Computed values

Within r2SCAN+U, Cr3MoO8 in P2 is found to have a maximum on-site magnetic moment of 2.32 μ_B, a saturation magnetization of 0.78 T and a ferromagnetic stabilization energy relative to the lowest competing magnetic order of 11 meV per magnetic atom. Within r2SCAN+U, Li4TiF7 in Imm2 (remark: the magnetic order is undecided) is found to have a maximum on-site magnetic moment of 0.74 μ_B, a saturation magnetization of 0.08 T and a ferromagnetic stabilization energy relative to the lowest competing magnetic order of 0.0 meV per magnetic atom. FeCoIr2 in P4/mmm was studied in r2SCAN, where its maximum on-site magnetic moment equals 3.17 μ_B, its saturation magnetization equals 0.00 T, its magnitude of the spin polarisation of the Fermi-level density of states equals 0.0 % and its ferromagnetic stabilization energy relative to the lowest competing magnetic order equals -159 meV per magnetic atom. Within r2SCAN+rVV10, Ni2MnS3 in P63/mmc is found to have a maximum on-site magnetic moment of 4.12 μ_B, a saturation magnetization of 0.00 T and a ferromagnetic stabilization energy relative to the lowest competing magnetic order of -84 meV per magnetic atom. Fe4O5Cl2 in Immm was studied in r2SCAN+U+rVV10, where its maximum on-site magnetic moment equals 3.93 μ_B, its saturation magnetization equals 0.00 T and its ferromagnetic stabilization energy relative to the lowest competing magnetic order equals -196.2 meV per magnetic atom. ZrCo3 in P-4m2 was studied in PBE, where its maximum on-site magnetic moment equals 1.54 μ_B, its saturation magnetization equals 0.64 T, its magnitude of the spin polarisation of the Fermi-level density of states equals 63 % and its ferromagnetic stabilization energy relative to the lowest competing magnetic order equals 17 meV per magnetic atom. GdNiAl in P-62m was studied in r2SCAN (remark: the magnetic order is undecided), where its maximum on-site magnetic moment equals 7.11 μ_B, its saturation magnetization equals 1.56 T, its magnitude of the spin polarisation of the Fermi-level density of states equals 5 % and its ferromagnetic stabilization energy relative to the lowest competing magnetic order equals 0.0 meV per magnetic atom. Fe3AuN in Pm-3m was studied in r2SCAN, where its maximum on-site magnetic moment equals 2.58 μ_B, its saturation magnetization equals 1.62 T, its magnitude of the spin polarisation of the Fermi-level density of states equals 71 % and its ferromagnetic stabilization energy relative to the lowest competing magnetic order equals 14 meV per magnetic atom. K3Fe5F15 in Pbam was studied in r2SCAN+U+rVV10 (remark: the magnetic order is undecided), where its maximum on-site magnetic moment equals 3.92 μ_B, its saturation magnetization equals 0.22 T, its magnitude of the spin polarisation of the Fermi-level density of states equals 100 % and its ferromagnetic stabilization energy relative to the lowest competing magnetic order equals -24 meV per magnetic atom. Within r2SCAN+U, CuMnF4 in P2/c is found to have a maximum on-site magnetic moment of 4.19 μ_B and a saturation magnetization of 0.64 T. Within r2SCAN+U, KBaNiO3 in P21/m is found to have a maximum on-site magnetic moment of 1.79 μ_B, a saturation magnetization of 0.00 T and a ferromagnetic stabilization energy relative to the lowest competing magnetic order of -225 meV per magnetic atom. Within r2SCAN+U, LiFe2SbO6 in Pnn2 is found to have a maximum on-site magnetic moment of 3.96 μ_B, a saturation magnetization of 0.00 T and a ferromagnetic stabilization energy relative to the lowest competing magnetic order of -50 meV per magnetic atom. RbCuAlF6 in P4mm was studied in r2SCAN, where its maximum on-site magnetic moment equals 0.73 μ_B, its saturation magnetization equals 0.00 T and its ferromagnetic stabilization energy relative to the lowest competing magnetic order equals -53 meV per magnetic atom. Within r2SCAN, LuUB8 in Cmmm is found to have a maximum on-site magnetic moment of 1.78 μ_B, a saturation magnetization of 0.00 T, a magnitude of the spin polarisation of the Fermi-level density of states of 0.0 % and a ferromagnetic stabilization energy relative to the lowest competing magnetic order of -93 meV per magnetic atom. Within r2SCAN+U, FeOF (iron oxyfluoride) in P42/m is found to have a maximum on-site magnetic moment of 3.88 μ_B, a saturation magnetization of 0.00 T and a ferromagnetic stabilization energy relative to the lowest competing magnetic order of -213 meV per magnetic atom. When FeOF (P42/mnm) is measured, the ordered moment is 4.8 μB (for Fe, 4.2 K). K4Cu4AlF15 in P4/m was studied in r2SCAN, where its maximum on-site magnetic moment equals 0.73 μ_B, its saturation magnetization equals 0.00 T and its ferromagnetic stabilization energy relative to the lowest competing magnetic order equals -58 meV per magnetic atom. Within r2SCAN+U, Li3V2O5 in P1 is found to have a maximum on-site magnetic moment of 1.40 μ_B and a ferromagnetic stabilization energy relative to the lowest competing magnetic order of -24 meV per magnetic atom. NaMnF4 in P-1 was studied in PBE, where its maximum on-site magnetic moment equals 3.18 μ_B, its saturation magnetization equals 0.54 T and its ferromagnetic stabilization energy relative to the lowest competing magnetic order equals 9 meV per magnetic atom. In experiments on NaMnF4 (P21/c), the ordered moment is 3.52 μB (for Mn, 4 K, neutron powder diffraction). Within r2SCAN+U, LiCoSO3F3 in P-1 is found to have a maximum on-site magnetic moment of 2.61 μ_B, a saturation magnetization of 0.00 T and a ferromagnetic stabilization energy relative to the lowest competing magnetic order of -1 meV per magnetic atom. CuMn2F6 in P21/c was studied in r2SCAN, where its maximum on-site magnetic moment equals 4.08 μ_B, its saturation magnetization equals 0.00 T and its ferromagnetic stabilization energy relative to the lowest competing magnetic order equals -2.1 meV per magnetic atom. K2IrF6 (potassium hexafluoroiridate(IV)) in P-3m1 was studied in r2SCAN, where its maximum on-site magnetic moment equals 0.52 μ_B, its saturation magnetization equals 0.00 T and its ferromagnetic stabilization energy relative to the lowest competing magnetic order equals -1 meV per magnetic atom. Mg2Mn2CrO8 in Cm was studied in r2SCAN+U (remark: the magnetic order is undecided), where its maximum on-site magnetic moment equals 2.66 μ_B, its saturation magnetization equals 0.66 T and its ferromagnetic stabilization energy relative to the lowest competing magnetic order equals 1 meV per magnetic atom. Within r2SCAN+U+rVV10, LiNiO2 (lithium nickelate) in P21/c is found to have a maximum on-site magnetic moment of 0.98 μ_B, a saturation magnetization of 0.00 T and a ferromagnetic stabilization energy relative to the lowest competing magnetic order of -3 meV per magnetic atom. Sc4GaAl in P-6m2 was studied in PBE, where its maximum on-site magnetic moment equals 0.11 μ_B, its saturation magnetization equals 0.05 T, its magnitude of the spin polarisation of the Fermi-level density of states equals 20 % and its ferromagnetic stabilization energy relative to the lowest competing magnetic order equals 1 meV per magnetic atom.